DFT (r2SCAN) gives the (10-13) surface plane of hexagonal Ni$_{3}$Sc$_{2}$Si (P6$_{3}$/mmc, #194) (without spin polarization) a surface energy of 1.99 J/m2.

DFT (r2SCAN) predicts that tetragonal Co$_{5}$Ti$_{4}$Zn (P4/mmm, #123) has a formation energy of -0.35 eV/atom.

DFT (r2SCAN) gives monoclinic Ca$_{3}$Cs$_{2}$F$_{8}$ (C2/m, #12) a calculated band gap of 6.83 eV.

r2SCAN with the coupling to phonons predicts that tetragonal Ga$_{5}$Ti$_{4}$Zn (P4/m, #83) (spin-orbit: if heavy) has a Sommerfeld coefficient γ in r2SCAN, with any correction for spin-orbit coupling of 13.87 mJ/(mol K²).

r2SCAN+rVV10 gives tetragonal GeS (P4/m, #83) a nearest neighbours (Ge–S) of 2.36 Å.

DFT (r2SCAN) predicts that triclinic Hf$_{2}$N$_{2}$O (P1, #1) has an energy above hull of 9 meV/atom, a cohesive energy of 7.49 eV/atom, a density of 10.5 g/cm³ and a formation energy with spin-orbit coupling of -2.457 eV/atom.

r2SCAN+U predicts that murdochite-type MnNi$_{6}$O$_{8}$ has a mean on site force constant (Ni) of 200 N/m, a mean on site force constant (Mn) of 496 N/m and a mean on site force constant (O) of 200 N/m.

r2SCAN+rVV10 gives K12(AsO5)(AsO4)3 (P1) an energy above competing phases of 43 meV/atom and a cohesive energy of 4.00 eV/atom.

DFT (LDA) gives V$_\text{Sc}^{0}$ (site 1 of 4) in orthorhombic Ga$_{3}$N$_{2}$Sc$_{7}$ (Cmmm, #65) (24-atom cell, chemical potentials of the pure elements) (remark: doubtful: it includes the strain energy of another functional's geometry) a formation energy of 3.15 eV.

DFT (r2SCAN) gives SiO2 (I41/amd) (+1% uniaxial strain along [100]) (remark: without LO-TO splitting) a highest zone-center phonon of 1258 cm-1. When unstrained SiO2 (P42/mnm) is measured, the highest zone-centre phonon is 966.2 cm⁻¹ (Raman).

DFT (r2SCAN) predicts that cubic AgPtRhSn (F-43m, #216) has a plasma frequency of 5.81 eV, a rms Fermi velocity of 5.69 ×10⁵ m/s and a resistivity times mean free path of 9.67 ×10⁻¹⁶ Ω m².

hybrid DFT (HSE06) predicts that Cu$_\text{i}^{0}$ in tetragonal AgAu$_{2}$CuIn$_{2}$ (P-4m2, #115) (supercell size: 24 atoms) has a density of states within about 0.4 eV of the Fermi level of 0.298 states/eV per atom.